cubic MoGa4 (Im-3m), (110) slab, a half layer of Ga termination above MoGa2 / DFT-r2SCAN / isotropic surface stress f (tensile positive): 1.5 N/m
cubic Ti6InBi (Pm-3) / DFT-PBEsol / bulk elastic modulus: 118 GPa
orthorhombic Pt7Zn12 (Pbam) / DFT-r2SCAN / Drude plasma frequency: 5.71 eV / RMS Fermi velocity: 8.73 ×10⁵ m/s / product of resistivity and mean free path: 13.9 ×10⁻¹⁶ Ω m² / minimum plasma frequency: 5.64 eV / highest plasma frequency ω_p in any direction: 5.77 eV / ρλ product along the best axis: 13.1 ×10⁻¹⁶ Ω m²
RhSe2 (Pnnm) / DFT-r2SCAN / computed E_g: 0.0 eV [experiment: RhSe2 (phase not stated): optical gap = 0.6 eV (298 K)]
orthorhombic KNbWO6 (Ima2) / DFT-r2SCAN / n(O 2p) per atom summed over filled states: 4.9 / occupied O 2p band center relative to the valence band maximum: -2.07 eV
tetragonal SrCoSi (P4/nmm) / DFT-r2SCAN / phonon cutoff energy: 49 meV
triclinic BiRuO5 (P-1) / r2SCAN+rVV10 / cell volume per atom: 14 Å³ per atom
hexagonal Zr5Ir3 (P63/mcm) / DFT-r2SCAN / electron-phonon interaction constant λ_el-ph: 0.73 / Σλ_ν/λ for the three lowest phonon branches (ν = 1–3): 18 % / superconducting T_c: 3.8 K / anisotropic superconducting transition temperature: 4.3 K / McMillan T_c: 4.1 K / superconducting transition temperature from the Allen–Dynes formula: 4.2 K
tetragonal AgCd2InS4 (I-42m), -4.5% biaxial strain in the (001) plane / HLE16 / mean clamped-ion dielectric constant: 4.608 / polarization-averaged long-wavelength refractive index: 2.147
monoclinic Sr3Sn2Bi4 (C2/c) / r2SCAN+rVV10 / Drude plasma frequency: 1.14 eV / RMS Fermi velocity: 4.04 ×10⁵ m/s / product of resistivity and mean free path: 166 ×10⁻¹⁶ Ω m² / minimum plasma frequency: 0.53 eV / highest plasma frequency ω_p in any direction: 1.74 eV / ρλ product along the best axis: 75.6 ×10⁻¹⁶ Ω m²
Na2Al2Si3O10·2H2O (Fdd2) / DFT-r2SCAN / Kurtz–Perry effective second-harmonic generation coefficient d_KP: 0.13 pm/V / largest nonlinear optical coefficient d with fundamental and second harmonic polarised in the same direction: 0.18 pm/V / Miller's delta: 0.074 pm/V
triclinic Sr4Fe2WMoO12 (P-1) / r2SCAN+U and PBEsol+U / maximum polar-mode LO frequency ω_LO: 752 cm^-1
monoclinic Rb2Pu2ZrTe6 (C2/m) / r2SCAN+rVV10 / computed E_g: 0.6 eV
monoclinic AgW2O2F9 (P2/c) / r2SCAN+rVV10 shifted to the HSE06 gap / zero-frequency electronic refractive index: 1.71 / ε_∞: 2.93 / n(589 nm): 1.74 / birefringence in the long-wavelength limit: 0.110 / birefringence at 589 nm: 0.115 / Abbe no.: 44
monoclinic CaGe2O5, V(O) center, site 4e at 0 0.07 0.25 / r2SCAN with HSE06 band edges (remark: further charges may be stable) / (+2/0) thermodynamic transition level above the valence band edge: 2.90 eV / (+2/0) thermodynamic transition level below the conduction band edge: 1.73 eV / (0/-2) thermodynamic transition level above the valence band edge: 4.13 eV / (0/-2) thermodynamic transition level below the conduction band edge: 0.49 eV
tetragonal Be2SiC2 (P-4m2), pH: 7 / a Pourbaix diagram (r2SCAN, with tabulated energies of ions and oxides) / Gibbs free energy relative to the stable Pourbaix phases at 0 V and pH 7: 2.21 eV/atom / mole fraction of constituent elements other than O and H leached or evolved as gas at 0 V, pH 7: 40 % / Pilling–Bedworth ratio for the O-containing solids formed at pH 7 and 0 V: 1.9
Na4PbO4 (P-1), interstitial Na, in the growth that favours it most / r2SCAN with HSE06 band edges (remark: further charges may be stable) / ΔE_f(q = +1) with the Fermi energy at the VBM: -1.61 eV
melt-quenched amorphous In–Ge–Se (17 at.% In, 23 at.% Ge and 60 at.% Se) / r2SCAN+rVV10 (remark: a learned potential made the glass) / harmonic lattice specific heat C_V at 500 K: 0.293 kJ/(kg K) / harmonic lattice specific heat C_V at 600 K: 0.295 kJ/(kg K)
Ce(H2PO2)3·H2O (P-1) / r2SCAN+rVV10 / elastic constant C44: 8.5 GPa / elastic constant C55: 6.1 GPa / elastic constant C66: 9.8 GPa / elastic constant C14: 0.5 GPa / elastic constant C15: -2.2 GPa / elastic constant C16: -0.8 GPa
monoclinic LaYO2Se (P21/m) / r2SCAN+SOC / spin splitting ΔE_VB: 0.00 meV / linear spin-splitting coefficient for holes: 0.00 eV Å / conduction-band spin splitting: 0.00 meV / spin-splitting strength α in the conduction band: 0.00 eV Å
AlB2-type CrB2 (P6/mmm), +2.25% shear strain between [1-100] and [11-20] / DFT-PBEsol / D(E) averaged from about 0.2 eV below to about 0.2 eV above E_F: 0.857 states/eV per atom / average band velocity magnitude at E_F: 2.688 10⁵ m/s / DOS spin polarization near E_F: 56.08 % / largest single-site spin moment (m_max): 0.547 Bohr magnetons / strain energy per atom: 2.387 meV per atom / tangential stress: 4.628 GPa [experiment: unstrained CrB2 (hexagonal C32 (AlB2-type), P6/mmm): ordered moment = 0.5 μB (single crystal, for Cr, neutron scattering)]
BaLaCo4As4 (P4/mmm) / DFT-r2SCAN / DOS-weighted average of E − E_F over occupied Co 3d states: -1.95 eV / n(As 4s) per atom summed over filled states: 1.6 / DOS-weighted average of E − E_F over occupied As 4s states: -11.77 eV / n(As 4p) per atom summed over filled states: 3.9 / DOS-weighted average of E − E_F over occupied As 4p states: -4.05 eV
monoclinic C10H8Br2CdCl2N2 (P21/c) / r2SCAN+rVV10 / E_form: -0.2 eV/atom
Hf3VSe8 (R-3m) / r2SCAN+rVV10 / ρλ figure of merit along the worst transport axis: 954 ×10⁻¹⁶ Ω m² / transport spin polarization P_t: 26 %